Simulation summary

At the r²SCAN level, tetragonal GeP [I4mm] shows a volume of 17.9 Å³ per atom. In the lab, GeP (C2/m) shows a volume of 20.75 Å³/atom (90 K, diffraction).

At the r2SCAN+rVV10 level, g-C3N4 [P-6m2] shows a volume of 8.7 Å³ per atom.

At the PET-OMAD-S (machine-learned potential) level, Sr2CaN2 [#139] shows a volume of 21.6 Å³ per atom.

According to PET-MAD-S 1.6 (machine-learned potential), wurtzite silicon carbide has a volume of 10.4 Å³ per atom. In experiments on SiC (P63mc), the volume is 10.34 Å³/atom (diffraction).

At the PET-OMat-S (machine-learned potential) level, Al5GaN6 [P31m] shows a volume of 10.8 Å³ per atom.

According to r²SCAN, Ag2FeO4 [#227] has a volume of 12.6 Å³ per atom.

At the r²SCAN level, MnBe2 [#194] shows a volume of 9.3 Å³ per atom.

According to LDA, lithium oxide [#225] (+1% biaxial strain in the (001) plane) has a volume of 7.7 Å³ per atom. Measurements on unstrained Li2O (Fm-3m) find a volume of 8.19 Å³/atom (diffraction).

At the r2SCAN+rVV10 level, KNi2O4 [#166] shows a volume of 12.3 Å³ per atom.

At the r2SCAN+rVV10 level, UON [#166] shows a volume of 12.6 Å³ per atom.

According to r²SCAN, magnesium hexafluorozirconate [#63] has a volume of 17.3 Å³ per atom.

At the PET-OMat-S (machine-learned potential) level, cubic BAs [F-43m] (at 12 GPa) shows a volume of 12.9 Å³ per atom. Experimentally, BAs (F-43m) at ambient pressure has a volume of 13.63 Å³/atom (diffraction).

At the LDA level, CsRbH2 [P4/mmm] shows a volume of 26.5 Å³ per atom.

At the LDA level, fluorite-type barium chloride shows a volume of 30.5 Å³ per atom. Measurements on BaCl2 (Fm-3m) find a volume of 32.95 Å³/atom (diffraction).

According to r²SCAN, ErZnGa [#186] has a volume of 19.3 Å³ per atom.

According to GFN1-xTB (tight binding), ordered Sn0.125Si0.375Ge0.5 [#38] (-1% biaxial strain in the (010) plane) has a volume of 23.8 Å³ per atom.

At the GGA-PBE level, RuIr [#166] shows a volume of 14.1 Å³ per atom.

At the GGA-PBE level, La4BiSb [#42] shows a volume of 33.7 Å³ per atom.

At the PET-OMat-S (machine-learned potential) level, InTe [Fm-3m] (at 8 GPa) shows a volume of 26.9 Å³ per atom. In the lab, InTe (Fm-3m) at ambient pressure shows a volume of 29.22 Å³/atom (diffraction).

At the r²SCAN level, CuInZrO4 [#160] shows a volume of 14.7 Å³ per atom.

According to r²SCAN, ThIr2B2C [#139] has a volume of 12.9 Å³ per atom.

At the r²SCAN level, Nb2CAs MAX phase [#194] shows a volume of 14.4 Å³ per atom.

At the r2SCAN+rVV10 level, NaCl-type barium oxide shows a volume of 21.0 Å³ per atom.

According to r2SCAN+rVV10, Cs2S [P42/mnm] (no spin) has a volume of 53.1 Å³ per atom. In experiments on Cs2S (Pnma), the volume is 39.93 Å³/atom (diffraction).

At the r²SCAN level, MnCoNiGe [#216] shows a volume of 12.1 Å³ per atom.

At the PET-OMAD-S+D3(BJ) (machine-learned potential) level, iodargyrite (silver iodide) shows a volume of 32.3 Å³ per atom. Experiment gives it a volume of 34.03 Å³/atom (diffraction).

According to r2SCAN+U, Mn9O8Br2 [P-4m2] has a volume of 15.5 Å³ per atom.

According to r2SCAN+rVV10, TlPbSeCl [#129] has a volume of 30.4 Å³ per atom.

At the r²SCAN level, zirconium diselenide [#227] (no spin) shows a volume of 26.7 Å³ per atom.

At the GFN1-xTB (tight binding) level, ω-titanium (-1% uniaxial strain along [1-100]) shows a volume of 18.2 Å³ per atom. When unstrained Ti (P63/mmc) is measured, the volume is 17.66 Å³/atom (diffraction).

According to r2SCAN+U, Cs3NiO2(O2)2 [C2] has a volume of 23.2 Å³ per atom.

At the GGA-PBE level, YMg2Ni [#63] shows a volume of 20.9 Å³ per atom.